Simulation summary

crystal & space group & system & functional & remark & result & measured \\
\hline
tetragonal Ta5Mn4Co & P4/mmm & - & r2SCAN & - & a-axis lattice constant 3.050 Å; theoretical density 13.85 g cm⁻³; mean NN distance 2.635 Å & - \\
rutile FeF2 & - & - & r²SCAN+D3 & D3 may have made this false & a-axis lattice constant 4.637 Å; cell length c 3.322 Å & a = 4.7, c = 3.3 Å (rutile) \\
FrRb2H3 & P-3m1 & - & r2SCAN & - & a-axis lattice constant 4.359 Å; cell length c 10.73 Å; theoretical density 3.733 g cm⁻³; mean NN distance 3.058 Å; Rb–neighbour distance averaged over the 6 closest atoms 3.032 Å & - \\
tetragonal InGa2AlSb4 & P-4m2 & - & r2SCAN & - & a-axis lattice constant 4.418 Å; cell length c 12.51 Å & - \\
RbKNaP & P63mc & - & PBEsol & - & a-axis lattice constant 5.221 Å; cell length c 10.65 Å; theoretical density 2.358 g cm⁻³; mean NN distance 3.234 Å & - \\
orthorhombic Na3AsS4 & Pmn21 & - & r2SCAN & - & a-axis lattice constant 8.601 Å; b-axis length 7.405 Å; cell length c 6.792 Å; theoretical density 2.089 g cm⁻³; mean NN distance 2.372 Å; As–neighbour distance averaged over the 4 closest atoms 2.171 Å & - \\
alpha-BeH2 & Ibam & - & LAK & - & a-axis lattice constant 4.169 Å; b-axis length 9.094 Å; cell length c 7.684 Å & a = 4.16, b = 9.082, c = 7.707 Å (diffraction, on the paper's own axes) \\
orthorhombic MnFe8Pd2Ni & Pmm2 & -1.2% uniaxial strain along [001] & PBEsol & doubtful & a-axis lattice constant 3.580 Å; b-axis length 3.638 Å; cell length c 10.66 Å; theoretical density 9.248 g cm⁻³; mean NN distance 2.485 Å; shortest bond length from Pd to its first coordination sphere 2.537 Å & - \\